Simulation summary

According to PBEsol, Co₂IrTa [#123] (remark: without LO-TO splitting) has a top optical phonon of 245 cm-1.

According to r2SCAN, cotunnite-type H₂Sr has an energy of formation of -0.66 eV/atom. As measured, it has a formation enthalpy of -180.3 kJ/mol, or -0.6229 eV/atom (298 K).

According to the Bethe-Salpeter equation (on r2SCAN's bands), AgF₂NbO₂ [#7] has a binding energy of the lowest singlet exciton by the Bethe-Salpeter equation of 0.987 eV, a separation of the lowest singlet from the first that isn't dark of 0.000 meV and a height of the lowest singlet exciton above the lowest triplet of 111.8 meV.

At the HSEsol level, K2ZnAs2 [C2/c] shows a volume of 28.1 Å³/atom.

At the GW (G₀W₀@PBE) level, B1 BaS shows a computed smallest direct gap of 3.637 eV. As measured, it has a smallest direct gap of 3.94 eV (NaCl type, single crystal, 2 K, direct gap at X point).

According to PET-OMat-S (machine-learned potential), GaN has a volume of 11.8 Å³/atom. Measurements on GaN (P63mc) find a volume of 11.52 Å³/atom (diffraction).

According to LDA, GeSSe [#156] (-1.5% uniaxial strain along [0001]) has a volume of 19.8 Å³/atom.

At the PBEsol level, MgNd [#123] (+1% biaxial strain in the (001) plane) (remark: doubtful: the cell may not be fully relaxed) shows an energy relative to the unstrained cell of 0.960 meV/atom and a mean in-plane stress, positive in tension of 0.605 GPa.

At the PBE level, Cd₃S₂Te₂Zn [#35] shows an energy of formation of -0.53 eV/atom.

According to rigid-ion Morse (force field), Sr3ZrTi2O9 [P-3m1] (+3% uniaxial strain along [0001]) has an energy relative to the unstrained cell of 8.899 meV/atom and a uniaxial stress, positive in tension of 7.402 GPa.

According to r2SCAN+rVV10, Cl₅Rb₃Zn [#225] has a computed band gap of 4.52 eV.

At the LDA level, calcite-type BO₃Sc shows a mean electron mass of 1.34 m_e.

According to PBEsol, Sn3GeO8 [I-42m] has a density of 7.110 g/cm³, a mean distance to the nearest neighbour of 1.941 Å, a lattice constant a of 4.950 Å, a lattice constant c of 10.61 Å and a mean distance from Sn to its 4 nearest neighbours of 2.066 Å.

At the r2SCAN level, Ba2Rh2I [P63/mmc] shows an energy of formation of -0.84 eV/atom.

At the LDA level, a freestanding sheet of 1T-SSeTi (1 layer) shows a cleavage energy of 0.30 J/m2.

According to r2SCAN+rVV10, B₂F₇Rb [#5] has a density of 2.98 g/cm³, an energy above competing phases of 19 meV/atom and a cohesive energy of 5.12 eV/atom.

According to r2SCAN+rVV10, Cr₄GaInSc₂ [#166] has a mean electron mass of 0.77 m_e.

At the PBE level, Ca3Mg2N3I [R3m] shows a volume of 17.8 Å³/atom.

According to r2SCAN, CoGeTe [#14] has a density of 7.99 g/cm³, an energy above competing phases of 11 meV/atom and a cohesive energy of 3.75 eV/atom.

At the PBE level, B₄Os₅Zn [#156] shows an energy of formation of -0.16 eV/atom.

According to PBEsol, antifluorite K₂Te has a shear modulus (Hill average) of 7.00 GPa, a Young's modulus (Hill average) of 18.06 GPa, an elastic constant C11 of 24.12 GPa, an elastic constant C12 of 9.41 GPa and an elastic constant C44 of 6.77 GPa.

At the HSE06+D3(BJ) level, the (10-10) surface of 2H-GaCuO2 [P63/mmc] (13.1 Å film) shows a computed band gap of 1.92 eV. In experiments on bulk GaCuO2 (phase not stated), the optical gap is 3.6 eV (direct absorption edge, at F and L points).

At the r2SCAN level, Cd₂Hg₂Na₁₁ [#164] shows a volume of 28.0 Å³/atom.

According to r2SCAN, Ag₂AsCuS₄ [#31] has a bulk modulus of 62 GPa, a shear modulus of 19 GPa and a Young's modulus of 52 GPa.

According to WC, zinc-blende SZn has a mean electron mass of 0.17 m_e. When SZn (F-43m) is measured, the electron mass is 0.2 m_e (infrared cyclotron resonance in pulsed fields).

According to r2SCAN+D4, B2H6 [Cmce] has a net moment of 0.00 μB/atom.

According to PBEsol, Sc2PtAu [P4/mmm] (wavelength: 633, thickness: 10) has a yellowness b* of 26, a chroma C* of 29, a share of sunlight that a flat surface absorbs of 39 %, a transmittance of daylight through a film 10 nm thick of 61 %, a width of the hyperbolic range of photon energy of 0.00 eV and a contrast of the reflectance between polarisations at 633 nm of 1 points.

At the r2SCAN level, CoCuKSe₂ [#119] shows a density of 4.83 g/cm³ and a cohesive energy of 3.56 eV/atom.

At the r2SCAN level, BeCa₂PdPt₂ [#11] shows an energy of formation of -0.76 eV/atom.

According to HSE06, BiNaS₂ [#15] has a computed least direct gap of 1.49 eV. Measurements on BiNaS2 (alloy, Fm-3m) find a band gap of 1.4 eV (nanostructure, optical absorption).

According to r2SCAN, Cu₃PdTaTe₄ [#8] has a density of 7.53 g/cm³, an energy above competing phases of 63 meV/atom and a cohesive energy of 3.91 eV/atom.

At the r2SCAN level, K₂NbO₆Os [#225] shows a largest atomic moment of 1.01 μB, a magnetisation of 0.00 T, a size of the spin polarisation at Fermi level of 0.0 % and a lead of parallel spins over the best other order of -196 meV per magnetic atom.